Simulation summary

We ran r2SCAN+rVV10 on ZrTe2S6 in C2/m and found that its crystal density is 4.06 g cm⁻³.
We ran DFT (r2SCAN) on GaInK2F6 in R-3 and found that its In quadrupolar coupling magnitude is 41.3 MHz, its highest NQR transition frequency for In is 6.88 MHz, its principal component of the electric field gradient at the gallium site is -0.068 ×10²¹ V/m², its quadrupole asymmetry parameter for gallium is 0.00, its Ga quadrupolar coupling magnitude is 0.279 MHz and its highest NQR transition frequency for Ga is 0.140 MHz.
We ran DFT (r2SCAN) on Sn4Pd3NiCa2 in P-4m2 and found that its lightness (L*) is 82, its a* value is -1, its b* coordinate in CIELAB colour space is 11 and its C* is 11.
When infinite-layer SrCuO2 in P4/mmm (+2.25% uniaxial strain along [100], other dimensions held) is calculated with HSEsol, the theoretical electronic band gap is 0.00 eV. Measurements on SrCuO2 (Cmcm) find an optical gap of 1.42 eV (roughly, for light polarised along the Cu–O chains, at 300 K, by optical absorption and photoreflectance, on a single crystal).
When V15TaSr24O64 in R3m is calculated with hybrid DFT (HSE06), the theoretical band gap in the presence of spin-orbit coupling is 5.28 eV.
We ran DFT (r2SCAN) on ScNi2SbO6 in R3 and found that its total magnetic moment per atom is 0.00 μB/atom.
We ran DFT (r2SCAN) on RhKF6 in R-3 (under biaxial strain of +2% in the (10-10) plane) and found that its maximum site-projected spin moment is 1.262 Bohr magnetons, its strain energy is 0.016 meV atom⁻¹ and its average in-plane normal stress (+ tensile, − compressive) is 0.737 GPa.
We ran r2SCAN+U on CuAg2F4 in I4/mmm and found that its closest Cu–F contact distance is 1.89 Å and its closest Ag–F contact distance is 2.27 Å.